Simulation summary

[LDA] zirconium tin sulfide (ZrSnS4) in P2/m, no. 10, atomically thin sheet, 1 layer: cleavage energy = 0.3 J/m²
[PBE] 10H-silicon carbide in P3m1, no. 156: density = 3.13 g/cm³, energy above competing phases = 72 meV/atom, cohesive energy = 6.34 eV/atom [measured: SiC (phase not stated): density = 3.2 g/cm³ (fibre), cohesive energy = 1230 kJ/mol (298 K, enthalpy of atomization at 25 C)]
[r2SCANh] ordered Mg0.75Zn0.25S in P2/m, no. 10: volume = 18 Å³ per atom
[r2SCAN with the coupling to phonons] La-Y-Sn compound LaYSn6 in Fm-3m, no. 225: Sommerfeld coefficient γ in r2SCAN = 22.93 mJ/(mol K²)
[r2SCAN+rVV10] Ce4 Li2 N4 Se3 in R3m, no. 160: density = 6.16 g/cm³, energy above competing phases = 31 meV/atom, cohesive energy = 5.47 eV/atom
[PBE] potassium hexafluorostannate(IV) (K2SnF6) in Fm-3m, no. 225: energy of formation = -2.7 eV per atom
[r2SCAN+rVV10] Al2 B2 Na2 O7 in P-31c, no. 163: volume = 12 Å³ per atom [measured: volume = 11.78 Å³/atom (diffraction)]
[r2SCAN] dysprosium cadmium oxide (Dy2CdO4) in Fd-3m, no. 227: density = 7.71 g/cm³, energy above competing phases = 85 meV/atom
[PBE] Cs2PoO3 in P-3: density = 5.05 g/cm³, cohesive energy = 3.50 eV/atom
[r2SCAN+U+rVV10] potassium manganese gold fluoride (K2MnAuF8) in C2/m, no. 12: density = 4.41 g/cm³, energy above competing phases = 34 meV/atom
[PBEsol] hafnium molybdenum carbide (HfMoC) in P3m1, no. 156: lowest optical phonon at the zone centre (negative if imaginary) = 129.3 cm⁻¹, resistivity from phonons at 300 K (in the basal plane) = 103.0 μΩ cm, electrons' mean free path at 300 K = 1.742 nm
[r2SCAN+rVV10] Ca1 La2 Po2 Sb1 in P-3m1, no. 164: computed band gap = 0.0 eV
[an optimally tuned hybrid (PBE-based)] LiBaAgS2 in I-4m2: tuned share of exact exchange at short range = 31.5 %, spread of the Wannier function that it's tuned on = 2.26 Å²
[r2SCAN] mercury beryllium chromium fluoride (HgBeCrF4) in P4/n, no. 85: volume = 17 Å³ per atom
[r2SCAN+rVV10] Cs3HgCl5 in P2221: density = 4.38 g/cm³, energy above competing phases = 61 meV/atom, cohesive energy = 2.89 eV/atom
[LDA] magnesium lithium oxide (MgLi2O2) in P-3m1, no. 164: lowest optical phonon at the zone centre (negative if imaginary) = 321.8 cm⁻¹
[r2SCAN] Nb-Mo compound NbMo2 in I4/mmm, no. 139: density of states within about 0.2 eV of the Fermi level = 0.457 states/eV per atom, mean Fermi velocity = 7.811 10⁵ m/s, shear modulus (Hill average) = 102.2 GPa, Young's modulus (Hill average) = 268.4 GPa, elastic constant C11 = 434.7 GPa, elastic constant C12 = 144.4 GPa
[HSE06+D3] I2 La1 O2 Y1 in P2_1/m, no. 11: computed least direct gap = 4.57 eV, density = 6.03 g/cm³
[AM05] epsilon-dititanium nitride, +3.6% biaxial strain in the (001) plane, other dimensions held: density of states within about 0.2 eV of the Fermi level = 0.503 states/eV per atom
[r2SCAN, with a core hole] zirconium oxysulfate (ZrO(SO4)) in Cmcm, no. 63, element: O: mean O 1s binding energy with a core hole = 530.01 eV, range of the O 1s binding energies over the sites = 2.57 eV
[r2SCAN] Ce-Fe-Co compound CeFe8Co4 in I4/mmm, no. 139: energy of formation = -0.1 eV per atom
[PBE+D3(BJ)] Mo1 S2 Te2 W1 in Pm, no. 6, atomically thin sheet, 2 layers: cleavage energy = 0.6 J/m²
[SevenNet-l3i5 (machine-learned potential)] Hf2TaC2N in P-3m1 (remark: without LO-TO splitting): top optical phonon = 605 cm⁻¹
[r2SCAN+rVV10] sodium nickel beryllium arsenide (NaNi2BeAs) in I4/mmm, no. 139: energy of formation = -0.4 eV per atom